First-principles data

Ni2Lu2O7 (Fd-3m, cubic) by PBEsol (remark: doubtful: two programs disagree under PBEsol) → bulk modulus B0 214 GPa
Sr2BaSbN (P4/mmm, tetragonal) by r2SCAN+rVV10 → bulk modulus B0 48 GPa
hcp Cd by revTPSS, Reuss's bound, as under hydrostatic pressure → bulk modulus B0 56 GPa [expt.: bulk modulus = 42 GPa (powder, high-pressure X-ray diffraction to 174 GPa)]
B4P3Sb (Amm2, orthorhombic) by GFN1-xTB (tight binding) → bulk modulus B0 149 GPa
GaNi6Zr (P4/mmm, tetragonal) by r2SCAN → bulk modulus B0 195 GPa
SnPd2Sr (R-3m, rhombohedral) by r2SCAN → bulk modulus B0 61 GPa
AgBi6O20As4 (P-1, triclinic) by r2SCAN → bulk modulus B0 60 GPa
Sc3LuLi4Te8 (C2/m, monoclinic) by PET-OMat-S (machine-learned potential) → bulk modulus B0 42 GPa
MoSc2MgO6 (R3, rhombohedral) by r2SCAN → bulk modulus B0 183 GPa
Ti3Mo18Re6Se32 (R3) by PBEsol → bulk modulus B0 54 GPa
Al3Y2La (P4/mmm, tetragonal) by r2SCAN → bulk modulus B0 60 GPa
MnSc3C4 (Immm, orthorhombic) by r2SCAN → bulk modulus B0 167 GPa